With SCAN, we obtain for LiAgPb2Cl6 (R3) (remark: doubtful: it includes the strain energy of another functional's geometry) a formation energy from the elements of -1.32 eV atom⁻¹.
With r2SCAN meta-GGA, we obtain for monoclinic Na4YbGe2Se6 (C2) a formation energy from the elements of -1.17 eV atom⁻¹.
With r2SCAN meta-GGA, we obtain for tetragonal lithium monosilicide (I41/a) a formation energy from the elements of -0.21 eV atom⁻¹. In the lab, LiSi (I41/a) shows a formation enthalpy of -37 kJ/mol (at 298 K, from hydrogen sorption equilibria).
With DFT (PBEsol), we obtain for rhombohedral Pb2CdSn2S5 (R-3m) a formation energy from the elements of -0.51 eV atom⁻¹.
Calculations on orthorhombic LaTa3O9 (Pnma) with r2SCAN meta-GGA yield a formation energy from the elements of -3.31 eV atom⁻¹.
With DFT-LDA, we obtain for orthorhombic TaTi3Au2 (Amm2) (remark: doubtful: it includes the strain energy of another functional's geometry) a formation energy from the elements of -0.28 eV atom⁻¹.
Calculations on tetragonal In4As3Te (I-42m) with r²SCAN+rVV10 yield a formation energy from the elements of -0.27 eV atom⁻¹.
Calculations on tetragonal Ba2Se3 (I41md) with r²SCAN+rVV10 yield a formation energy from the elements of -1.90 eV atom⁻¹.